| Compound | Space group | Case | Method | Remark | Result | observed |
|---|---|---|---|---|---|---|
| Br4NpTl | C2/c, monoclinic | - | r2SCAN+rVV10 | - | electron mass within layers 20 m_e; electron density of states mass 13 m_e; effective density of conduction states at 300 K 1.2e+21 per cm³; distance to the next conduction band of its spin 0.00 eV; distance to the conduction bottom of the other spin 0.76 eV; hole mass 8.5 m_e | - |
| FeMnZr | P3m1, trigonal | - | r2SCAN | - | bulk modulus 93 GPa | - |
| monoclinic Cu6Sn5 | - | - | r2SCAN+rVV10 | - | shear modulus 46 GPa; Young's modulus 120 GPa | shear modulus 32.68 GPa (293 K, from Young's modulus and Poisson's ratio measured in compression), Young's modulus 85.56 GPa (293 K, static compression test) |
| S2Sc4Se | R-3m, rhombohedral | - | r2SCAN | - | vibrational free energy (50 K) 39 meV/atom; vibrational free energy (100 K) 37 meV/atom; vibrational free energy (200 K) 23 meV/atom; vibrational free energy (298 K) -1 meV/atom; vibrational free energy (600 K) -117 meV/atom; vibrational free energy (1000 K) -329 meV/atom | - |
| IrLu2Ru | Fm-3m, cubic | at the lattice parameters of Sc2RuIr | HSE06 | - | bulk modulus 244 GPa | - |
| HfSTe7Zr3 | P3m1, trigonal | - | LDA | - | density of states within about 0.4 eV of the Fermi level 0.333 states/eV per atom | - |
| ordered Hg0.5Cd0.5S | Pna21, orthorhombic | S-on-Hg antisite defect, in the growth regime where the defect forms most readily | r2SCAN+rVV10 with HSE06 band edges | - | formation energy with Fermi level at valence band top (charge +2) 0.87 eV; formation energy with Fermi level at valence band top (charge +1) 1.16 eV; formation energy with Fermi level at valence band top (charge 0) 1.72 eV; formation energy with Fermi level at valence band top (charge -1) 3.13 eV; formation energy with Fermi level at valence band top (charge -2) 4.32 eV | - |
| Cl4Cu2K | Fddd, orthorhombic | - | r2SCAN | - | Curie temperature 49 K; mean field temperature 74 K; Curie Weiss temperature 74 K; magnon bandwidth 121 meV | - |
| Ca5GeSi2 | I4/mcm, tetragonal | (103) surface plane | PBEsol | - | surface energy 0.91 J/m² | - |
| RhTa2Te6 | C2/m, monoclinic | - | r2SCAN+rVV10 | - | volume 26.5 Å³ per atom | - |
| WC on Ge(110) | - | - | r2SCAN with HSE06 band edges | this method failed a lab check: a barrier's change between two nitrides or other such compounds on Si or Ge | electron barrier 0.456 eV; hole barrier 0.196 eV | - |
| KY2NbO6 | R3 | - | r2SCAN | - | lowest optical phonon at the zone centre (negative if imaginary) 98.14 cm⁻¹; mean electronic relative permittivity 3.824; long-wavelength refractive index (mean over directions) 1.956; birefringence (extraordinary less ordinary index) -0.053 | - |